DFT results

1. cubic NbMn in Pm-3m: PBEsol+DMFT Sommerfeld parameter γ 1.868 mJ/(mol K²)
2. monoclinic VSnPtS6 in Cm: PBEsol+DMFT Sommerfeld parameter γ 54.072 mJ/(mol K²)
3. monoclinic Ti2S3Te in Pm: PBEsol+DMFT Sommerfeld parameter γ 4.392 mJ/(mol K²)
4. tetragonal TiTe3 in P4/mmm, ε_biax = +1% in the (110) plane: PBEsol+DMFT Sommerfeld parameter γ 82.08 mJ/(mol K²)
5. tetragonal Ti2PtGe2 in P4/mbm: PBEsol+DMFT Sommerfeld parameter γ 11.645 mJ/(mol K²)
6. K2NiF4-type Sr2RuO4: PBEsol+DMFT Sommerfeld parameter γ 18.865 mJ/(mol K²); vs measured: Sommerfeld coefficient = 38.99 mJ/(mol K²) (K2NiF4-type, specific heat)
7. cubic Ni3CuN in Pm-3m: PBEsol+DMFT Sommerfeld parameter γ 21.370 mJ/(mol K²)
8. MgPt2Ni in I4/mmm: PBEsol+DMFT Sommerfeld parameter γ 26.856 mJ/(mol K²)
9. Cr3Pt4Cu in P4/mmm: PBEsol+DMFT (remark: not the ground state) Sommerfeld parameter γ 60.872 mJ/(mol K²)
10. orthorhombic TaNiTe5 in Cmcm: PBEsol+DMFT Sommerfeld parameter γ 4.333 mJ/(mol K²)
11. 3R-NbS2: PBEsol+DMFT Sommerfeld parameter γ 7.395 mJ/(mol K²); vs measured: NbS2 (P63/mmc): Sommerfeld coefficient = 18.39 mJ/(mol K²) (below 10 K, from the heat capacity, on a polycrystal)
12. corundum-type V2O3 in R-3c, ε_biax = -3.6% in the (10-10) plane: PBEsol+DMFT Sommerfeld parameter γ 75.05 mJ/(mol K²)
13. RhCo4Ni in P3m1: PBEsol+DMFT Sommerfeld parameter γ 78.06 mJ/(mol K²)
14. tetragonal IrCuO4 in I41md: PBEsol+DMFT Sommerfeld parameter γ 6.342 mJ/(mol K²)
15. tetragonal Ti3Mn2Fe in P4/mmm: PBEsol+DMFT Sommerfeld parameter γ 14.388 mJ/(mol K²)
16. orthorhombic LaIrRh in Imma: PBEsol+DMFT Sommerfeld parameter γ 3.264 mJ/(mol K²)
17. hexagonal TiVAlN in P-6m2: PBEsol+DMFT Sommerfeld parameter γ 8.684 mJ/(mol K²)
18. tetragonal Ba4CuAgAu2O8 in I4/mmm: PBEsol+DMFT Sommerfeld parameter γ 36.53 mJ/(mol K²)
19. orthorhombic Mn3Fe2Ni2 in Imm2: PBEsol+DMFT Sommerfeld parameter γ 60.711 mJ/(mol K²)
20. cubic Ca4Co in Pm-3m: PBEsol+DMFT Sommerfeld parameter γ 13.085 mJ/(mol K²)
21. YRuIr in Imma: PBEsol+DMFT Sommerfeld parameter γ 9.201 mJ/(mol K²)
22. trigonal PdAuAgSn2 in P3m1: PBEsol+DMFT Sommerfeld parameter γ 4.000 mJ/(mol K²)
23. cubic Zr2RhZn in Fm-3m: PBEsol+DMFT Sommerfeld parameter γ 10.872 mJ/(mol K²)
24. Co2Cu5 in C2/m: PBEsol+DMFT Sommerfeld parameter γ 52.948 mJ/(mol K²)